Calculated properties

DFT (r2SCAN) predicts that tetragonal Mg2Rh [I4/mmm] has a worst-axis resistivity scaling figure of merit ρ_0 × λ of 15.0 ×10⁻¹⁶ Ω m².
r2SCAN+rVV10 predicts that monoclinic AgBiCl6K [C2] has an average Bader charge of K of 0.87 e, an average Bader charge of Ag of 0.87 e, an average Bader charge of Bi of 1.76 e and an average Bader charge of Cl of -0.58 e.
BEEF-vdW gives MnCo3 [R-3m] an average DOS within approximately ±0.4 eV of the Fermi level of 1.589 states/eV per atom, a spin polarisation near the Fermi level of -34.52 % and a max. atomic spin moment m_s of 3.083 μB. When Co0.75Mn0.25 (alloy, Fm-3m) is measured, the ordered moment is 0.6 μB (for Co, average moment).
DFT (r2SCAN) gives Cs2Te5 [C2/m] an electron band mass of 0.31 m0.
r2SCAN+rVV10 gives Cd3ZnTe4 [Pmm2] an atomic volume of 32.9 Å3/atom.
DFT (r2SCAN) gives Tutton salt Rb2Mg(SeO4)2·6H2O a compression modulus of 25 GPa.
DFT-PBE gives rhombohedral AsSb [R3m] a formation enthalpy of -0.01 eV/atom.
DFT (r2SCAN) gives hexagonal BBa3O7P [P63mc] an energy above the convex hull of 29 meV per atom, a cohesive energy of the solid of 6.03 eV/atom and a crystallographic density D_x of 4.83 g/cm³. Experimentally, it has a density of 4.883 g/cm³ (hexagonal, calculated from X-ray cell).
DFT (r2SCAN) predicts that rhombohedral P3TlZn4 [R-3m] has an absorption cross section per particle volume (C_abs/V) for a small sphere immersed in water, 400 to 700 nm of 3.4 μm²/μm³ and an absorption cross section per particle volume (C_abs/V) for a small sphere immersed in water, 700 to 1350 nm of 0.62 μm²/μm³.
DFT-PBEsol predicts that hexagonal B4CaZr [P6/mmm] has an average DOS within approximately ±0.2 eV of the Fermi level of 0.281 states/eV per atom, a VRH shear modulus G of 163.7 GPa, a Hill-averaged Young's modulus of 374.0 GPa, a C11 of 442.4 GPa, a C12 of 47.84 GPa and a C13 of 63.66 GPa.
DFT (r2SCAN) gives tetragonal B2Ru5SiZr2 [P4/mbm] an atomic volume of 13.1 Å3/atom.
r2SCAN+rVV10 gives cubic Bi2Ir2O7(111) on a cubic K(111) substrate an interfacial work of separation of 1.97 J/m², a shortest film–substrate distance of 2.50 Å and a ΔΦ (Bi2Ir2O7 relative to K) of 3.48 eV.